Calculated properties

formula, symmetry, case, method, remark, result, observed
HfGeBr6, R3, -, r2SCAN meta-GGA, -, ρ_calc 4.58 g cm⁻³; energy above the convex hull of competing phases -17 meV/atom; cohesive energy (E_coh) 3.52 eV/atom, -
In2 O7 Si2, C2/m, "O 1s, reference: IrO2, in space group 136", r2SCAN meta-GGA, -, EB measured from E_VBM 528.69 eV; core-level shift -1.31 eV; core-level shift in the initial-state approximation -3.72 eV; core-level shift due to final-state effects 2.41 eV, -
Ba1 O6 V2, C222, "S_O (site 1 of 5), site fraction 1/18", DFT (PBEsol), -, substitution energy 3.55 eV, -
Mg1 Se4 Sn2, C2/m, -, r2SCAN+rVV10, -, vib. free energy (50 K) 22 meV/atom; vib. free energy (100 K) 16 meV/atom; vib. free energy (200 K) -10 meV/atom; vib. free energy (298 K) -48 meV/atom; vib. free energy (600 K) -208 meV/atom; vib. free energy (1000 K) -479 meV/atom, -
In1 Zn3 Zr4, P4/mmm, -, r2SCAN meta-GGA, -, L* 79; CIE 1976 a* coordinate -1; colour coordinate b* 1; CIELAB chroma C* 2, -
rhombohedral B13C2(01-15)/tetragonal TiAlN2(001) [rock salt (100)] interface, -, -, r2SCAN+rVV10, -, W_sep 3.05 J m⁻²; shortest film–substrate distance 1.54 angstrom; contact potential difference 3.15 eV, -
glassy Hf-Sr-La-O (cation ratio Hf:Sr:La = 73:18:9), -, -, r2SCAN+rVV10, a learned potential made the glass, volumetric mass density 8.141 g cm⁻³; modulus of elasticity in tension 113.235 GPa; avg. CN of cations 6.419; avg. bond length 2.236 angstrom; energy of formation ΔEf -3.683 eV/atom, -
Al1 C1 Si1 Y2, P4/mmm, -, HSE06 hybrid DFT, -, bulk modulus B 101 GPa, -
ZnIn2TiO6, Pmmn, -, r2SCAN meta-GGA, -, net spin moment 0.00 μB/atom, -
Cr1 La1 O3, R-3c, -, PBEsol+SOC, not the ground state, net spin moment 0.60 μB/atom, -
Ni4 Sn13 Yb7, P4/m, -, r2SCAN meta-GGA, -, elastic stiffness constant C11 120 GPa; elastic stiffness constant C12 50.3 GPa; elastic stiffness constant C13 37.1 GPa; elastic stiffness constant C33 125 GPa; elastic stiffness constant C44 31.5 GPa; elastic stiffness constant C66 31.9 GPa, -
Cl3 K1 Zr1, P6_3/mmc, -, SCAN, doubtful, electronic density of states near the Fermi level (within about 0.2 eV) 0.397 states/eV per atom, -
Ce4 S12 Si3, R3c, -, r2SCAN shifted to the HSE06 gap, -, direct absorption edge (α = 1 μm⁻¹) 3.05 eV; computed energy difference ΔE (absorption onset minus band gap) 0.04 eV; direct absorption edge (α = 10 μm⁻¹) 4.95 eV; direct optical absorption coefficient α at λ = 589 nm 0.00 per μm; η_max of an ideal 0.5 μm thick solar cell (direct transitions only) 3.1 %, -
Au1 C2 Nb4 O1, P-6m2, -, r2SCAN meta-GGA, -, plasma energy 4.53 eV; Fermi velocity vF (rms) 5.27 ×10⁵ m/s; ρ·λ 13.2 ×10⁻¹⁶ Ω m²; min. plasma freq. 2.85 eV; max. plasma freq. 5.17 eV; product of bulk resistivity and mean free path (ρ0λ) along the optimal axis 10.1 ×10⁻¹⁶ Ω m², -
wurtzite ZnS, P63mc, -, r2SCAN meta-GGA, -, orientation-averaged phonon thermal conductivity at 300 K 37.05 W/m-K; c-axis lattice thermal conductivity at 300 K 37.13 W/m-K; lattice thermal conductivity (κxx + κyy + κzz)/3 at 300 K with one isotope per element 41.05 W/m-K, "ZnS (cubic, F-43m): thermal conductivity = 0.27 W/(cm K) (300 K); ZnS (zincblende, F-43m): thermal conductivity = 26.4 W/(m K) (273 K, mineral)"
Ni1 O6 Pa1 Zn2, C2/c, -, r2SCAN+U, -, ΔEf -2.22 eV/atom, -
ilmenite NiTiO3, -, -, PBEsol+U, without LO-TO splitting, highest-frequency Γ mode without LO–TO splitting 701 cm⁻¹, "highest zone-centre phonon = 705 cm⁻¹ (powder, Raman spectroscopy)"
Co4 Zn3, I4/mmm, -, r2SCAN meta-GGA, -, elastic stiffness constant C11 244 GPa; elastic stiffness constant C12 72.9 GPa; elastic stiffness constant C13 140 GPa; elastic stiffness constant C33 159 GPa; elastic stiffness constant C44 106 GPa; elastic stiffness constant C66 67.8 GPa, -
Al3 Cr1 O6, P321, -, r2SCAN+U, -, ΔEf -3.10 eV/atom, -
As1 Ba2 O6 Sc1, Fm-3m, -, PET-OMat-S (machine-learned potential), -, lowest Γ-point phonon frequency excluding acoustic modes (imaginary reported as negative) 129.1 cm⁻¹; orientation-averaged phonon thermal conductivity at 300 K 6.872 W/m-K; lattice thermal conductivity (κxx + κyy + κzz)/3 at 300 K with one isotope per element 6.905 W/m-K, -
Ag2MnGeS4, Pna21, -, r2SCAN meta-GGA, -, EFG tensor eigenvalue Vzz for Mn 1.72 ×10²¹ V/m²; EFG asymmetry parameter η at the Mn site 0.95; modulus of the manganese nuclear quadrupole coupling e²Qq/h 13.7 MHz; highest nuclear quadrupole resonance frequency of manganese 3.65 MHz; EFG tensor eigenvalue Vzz for Ge 0.71 ×10²¹ V/m²; EFG asymmetry parameter η at the Ge site 0.44, -
Au1 Cu1 Pd2, R-3m, -, r2SCAN meta-GGA, -, ⟨ε2^inter⟩ (800–2500 nm) 33, -
CaBi2O6, P42/mnm, at 600 K, r2SCAN meta-GGA, -, cubic anharmonicity of the forces at classical thermal amplitudes as a percentage of the harmonic term 24; percent of heat-carrying phonon scattering due to four-phonon processes 17; tunnelling contribution as a percentage of thermal conductivity 11, -
O22 Sn5 W8, P6_3/m, -, r2SCAN with HSE06 band edges, only lower bounds, p-type doping limit above the VBM 0.62 eV; EC − EF at the n-type dopability limit 0.19 eV, -